Computed values

r2SCAN+U predicts that BaPr2NiO5 in Immm (remark: 4f levels left out) has a distance to the convex hull of 0.0 meV/atom, a ρ_calc of 6.79 g cm⁻³ and a net magnetic moment excluding 4f moments of 0.00 μB per formula unit. HSE06+SOC predicts that CdZnTeSe in #24 has an undoped Seebeck coefficient α at 900 K (scattering rate ∝ DOS) of -798 μV K⁻¹. r2SCAN+rVV10 gives Pb3SeS2 in #15 a distance to the convex hull of 6 meV/atom, an E_coh of 3.69 eV atom⁻¹, a ρ_calc of 7.80 g cm⁻³ and a ΔEf with SOC of -0.549 eV atom⁻¹. derived from HSE06 and from an estimate of the branch point (r2SCAN) predicts that MgSnP2 in I-42d has a shifted charge neutrality level (CNL) relative to the CBM of -1.233 eV. r2SCAN gives Mg2RuZn6 in #12 an interband ε2 at 3 eV of 16 and an interband ε2 at 5 eV of 5.9. r2SCAN predicts that Ca3Ni2Sn7 in Cmmm has a free-carrier plasma frequency of 4.39 eV, a vF,rms of 6.05 ×10⁵ m/s, a product of electrical resistivity ρ and carrier mean free path λ of 16.5 ×10⁻¹⁶ Ω m², a smallest intraband plasma frequency of 2.85 eV, a largest principal plasma frequency of 5.10 eV and a best-axis ρλ of 12.6 ×10⁻¹⁶ Ω m². r2SCAN predicts that Nb2Co in I4/mcm (-3% biaxial strain in the (110) plane) has a D(E) averaged from about 0.2 eV below to about 0.2 eV above EF of 0.862 states/eV per atom, a strain-induced change in total energy of 22.54 meV/atom and a mean biaxial stress (tension positive) of -8.361 GPa. r2SCAN+U+rVV10 gives Ag3Mn2Br8 in #12 a DOS at the Fermi level of 0.48 per eV per atom. PBE0 predicts that PbFeO(BO3) in Pnma has a rigidity modulus μ of the isotropic aggregate of 37.0 GPa, a Young's modulus (isotropic average) of 93.8 GPa, a polycrystalline Poisson's ratio ν of 0.268, an elastic stiffness coefficient c11 of 57.8 GPa, an elastic stiffness coefficient c12 of 40.7 GPa and an elastic stiffness coefficient c13 of 60.9 GPa. r2SCAN+rVV10 with HSE06 band edges gives Ba3Nb2O8(0001)/InGaN2(100) [wurtzite (11-20)] a valence band offset of the film with respect to the substrate of -2.44 eV and a conduction band offset of the film with respect to the substrate of 2.15 eV. r2SCAN+rVV10 predicts that CaY2ScBi4 in #10 (remark: metallic, and in good metals electrons carry most of the heat) has a B/G ratio of 2.20, a vl of 3.41 km/s, a shear sound velocity of 1.81 km/s, an average acoustic velocity of 2.03 km/s, a Debye characteristic temperature of 193 K and a minimum phonon thermal conductivity of 0.40 W/m-K. a hybrid's calculation of manganese's light (HSE06 ΔSCF on r2SCAN+U's structure, scaled to measurement) gives SrZnB2O5 in C2 a photon energy of Mn(II) emission of 1.417 eV. r2SCAN+rVV10 gives BS in #186 an atomic volume of 11.7 Å³ per atom. r2SCAN+U predicts that NaCeTi2O6 in #155 has a saturation magnetic polarisation Js of 0.10 T. r2SCAN+rVV10 gives Zr2Te3 in #148 a calculated electronic band gap Eg with SOC included of 0.00 eV. rVV10 gives Zr2WC2 in R3m a D(E) averaged from about 0.2 eV below to about 0.2 eV above EF of 0.381 states/eV per atom. HSE06+SOC gives hole carriers in BaSnS3 in #62 an absolute Seebeck coefficient S(T = 900 K) at doping level N = 1e+18 cm⁻³ of 720 μV K⁻¹, an absolute Seebeck coefficient S(T = 900 K) at doping level N = 1e+19 cm⁻³ of 522 μV K⁻¹, an absolute Seebeck coefficient S(T = 900 K) at doping level N = 1e+20 cm⁻³ of 324 μV K⁻¹ and an absolute Seebeck coefficient S(T = 900 K) at doping level N = 1e+21 cm⁻³ of 135 μV K⁻¹. r2SCAN predicts that Hf2V3Ni in #166 has a DOS at the Fermi level of 0.89 per eV per atom. r2SCAN predicts that Sr2RhHfO6 in Fm-3m has a calculated insulating-spin bandgap of 2.45 eV. r2SCAN predicts that TiMn2Pt9 in #123 has an atomic volume of 15.0 Å³ per atom. r2SCAN+U predicts that CoGa2O4 in #91 has a ΔEf of -1.94 eV atom⁻¹. r2SCAN gives Ca2Pt7AlAs3 in #119 a ρλ figure of merit along the worst transport axis of 99.0 ×10⁻¹⁶ Ω m². r2SCAN+SOC predicts that FeNbTe3 in #11 has an orbital moment μL of Fe for b-axis magnetisation of 0.104 μ_B, an orbital moment μL of Nb for b-axis magnetisation of -0.002 μ_B, a μ_orb of Fe (spins ∥ [1 0 0.48]) of 0.082 μ_B and a μ_orb of Nb (spins ∥ [1 0 0.48]) of -0.004 μ_B. HSE06+SOC predicts that mobile electrons in Pb2O3 in #63 has a peak τ-scaled power factor σS²/τ at 300 K of 2.8 ×10¹⁰ W/(m K² s), a peak τ-scaled power factor σS²/τ at 600 K of 7.4 ×10¹⁰ W/(m K² s) and a peak τ-scaled power factor σS²/τ at 900 K of 13 ×10¹⁰ W/(m K² s).